First-principles data

Pd2BaO4 (#88) | DFT-r2SCAN | V/N 14.6 A^3/atom
CdPdYGe2 (#119) | BEEF-vdW | V/N 20.2 A^3/atom
Zr2Ti2S7Se (#156) | r2SCAN+D3(BJ) | V/N 21.2 A^3/atom
CO2 (#166), at p = 6 GPa | HSE06+D3 | V/N 11.2 A^3/atom; vs experiment: CO2 (Pa-3) at ambient pressure: volume = 14.82 Å³/atom (150 K, diffraction)
Mg2Be2Se3S (#8) | DFT-PBEsol | V/N 20.3 A^3/atom
Pb4MgS5 (#71) | DFT-r2SCAN | V/N 25.0 A^3/atom
Sr0.762Ca2.238SnO (#221), random alloy | r2SCAN+rVV10 | V/N 23.3 A^3/atom
Al2ZnPd5 (#55) | r2SCAN+rVV10 | V/N 14.1 A^3/atom
Sn2NpNaCl8 (#2) | r2SCAN+rVV10 | V/N 28.8 A^3/atom
ScMn2Ba3O9 (#194) | r2SCAN+U | V/N 13.3 A^3/atom
SnPd2Sc2 (#127) | SevenNet-0 (machine-learned potential) | V/N 19.4 A^3/atom
Zr3BaN4 (#194) | DFT-r2SCAN | V/N 13.8 A^3/atom
ScRh4Si2 (Pnma) | DFT-r2SCAN | V/N 14.1 A^3/atom
V2FeSe5 (#2) | r2SCAN+rVV10 | V/N 19.8 A^3/atom
Al4AuNiY2 (#38) | DFT-r2SCAN | V/N 18.6 A^3/atom
Pt3NiBa2Sb4 (#115) | DFT-r2SCAN | V/N 23.9 A^3/atom
Ga2Se2Te (#109) | DFT-PBEsol | V/N 28.2 A^3/atom; vs experiment: volume = 28.26 Å³/atom (diffraction)
Nb4Ti2Ge3C3 (#15) | DFT-r2SCAN | V/N 14.0 A^3/atom
Ga2NiCo (#63) | DFT-r2SCAN | V/N 11.9 A^3/atom
Mn3Cu3O8 (#96) | r2SCAN+U | V/N 10.2 A^3/atom
BaCaTi2O6 (Amm2) | DFT-r2SCAN | V/N 12.2 A^3/atom
AlB2-type VB2 (P6/mmm) | PET-MAD-S 1.6 (machine-learned potential) | V/N 7.7 A^3/atom; vs experiment: volume = 7.82 Å³/atom (diffraction)
SiSn (#186), biaxially strained by +1% in the (0001) plane | MS-PBEl | V/N 28.0 A^3/atom
BiCaSr2O6 (#148) | DFT-r2SCAN | V/N 15.2 A^3/atom
SnCd2GeN4 (#82) | DFT-r2SCAN | V/N 14.3 A^3/atom
Sn2TiS4Se2 (#12) | rev-vdW-DF2 | V/N 22.9 A^3/atom
VIrCoGa (F-43m) | N12 | V/N 12.8 A^3/atom
Bi3Y10Te3 (#189) | r2SCAN+rVV10 | V/N 27.8 A^3/atom
InErSrCl6 (#163) | r2SCAN+rVV10 | V/N 31.8 A^3/atom
Cr3V3C (#227) | DFT-r2SCAN | V/N 11.4 A^3/atom
MgCePN (#166) | DFT-r2SCAN | V/N 18.5 A^3/atom
PdIrO4 (P2/m) | DFT-r2SCAN | V/N 10.7 A^3/atom